When Zn3GaB6PO12 [R3m] is calculated with r2SCAN meta-GGA, the bulk modulus B is 198 GPa. We ran HSE06 with spin–orbit coupling on electron transport in AgBiIn₄S₈ [R3m] and found that its Seebeck coefficient α for a doping density of 1e+18/cm³ at 300 K is -284 μV/K, its Seebeck coefficient α for a doping density of 1e+19/cm³ at 300 K is -113 μV/K and its Seebeck coefficient α for a doping density of 1e+20/cm³ at 300 K is -28 μV/K. We ran r2SCAN meta-GGA on the (110) Cu3Au-type ScIr₃ surface (terminated by 2 Ir over ScIr) and found that its electron work function is 4.77 eV. When MgCd₂Sn₂S₅ [R-3m] is calculated with DFT (PBEsol), the bulk modulus B is 73 GPa. When D022 VNi₃ (-0.75% biaxial strain parallel to (001)) is calculated with r²SCAN+rVV10, the electronic density of states near the Fermi level (within about 0.2 eV) is 0.625 states/eV per atom, the mean Fermi speed is 2.931 10⁵ m/s, the E(ε) − E(0) is 1.405 meV/atom and the average in-plane stress (tensile positive) is -2.558 GPa. When RuTaO₄ [I4₁md] is calculated with r2SCAN meta-GGA, the ratio of bulk to shear moduli (K/G) is 2.54, the longitudinal sound velocity is 6.72 km s⁻¹, the speed of sound (transverse waves) is 3.41 km s⁻¹, the average sound velocity is 3.83 km s⁻¹, the T_Debye is 509 K and the κ_min is 1.5 W/mK. When KCd₁₃ [Fm-3c] is calculated with r2SCAN meta-GGA, the Cd–Cd nearest-neighbor distance is 2.87 angstrom and the K–Cd nearest-neighbor distance is 4.01 angstrom. We ran r²SCAN+U on NaCeP₂O₇ [Pnma] and found that its theoretical density is 3.87 g/cm^3. When Sr₂LuRuO₆ [P2₁/c] is calculated with a study of an altermagnet's splitting in HSE06 (with r²SCAN's k-mesh correction) (remark: from a coarse k-mesh), the average altermagnetic splitting ⟨ΔE⟩ from HSE06 is 0.017 eV. When HfTa₃CN₃ [Pm-3m] is calculated with PET-OMAD-S (machine-learned potential), the formation energy from the elements is -1.21 eV/atom. When Yb5Ag3 [I4/mcm] is calculated with r2SCAN meta-GGA, the mean atomic volume is 27.2 Å^3/atom. In the lab, it shows a volume of 29.33 Å³/atom (diffraction). We ran HSE06 hybrid DFT on Pb4SiGe3 [R3m] and found that its electronic density of states near the Fermi level (within about 0.2 eV) is 0.298 states/eV per atom. We ran DFT (PBEsol) on RbK4LiAs2 [R-3m] (remark: doubtful) and found that its harmonic mean of the directional hole effective masses is 1.571 m₀. When C2/m NbTe2(20-1) on Fm-3m KCl(110) is calculated with r²SCAN+rVV10 (remark: this method failed a lab check: work of separation), the W_sep is 0.214 J/m2. We ran r²SCAN+rVV10 on Hg₂SnSe₄ [I-42m] and found that its Sn–Se nearest-neighbor distance is 2.55 angstrom and its Hg–Se nearest-neighbor distance is 2.67 angstrom. We ran r2SCAN meta-GGA on Sc₅Au₆Al [Immm] and found that its lightness (L*) is 71, its a* is 3, its color parameter b* is 5 and its CIE 1976 a,b chroma is 6.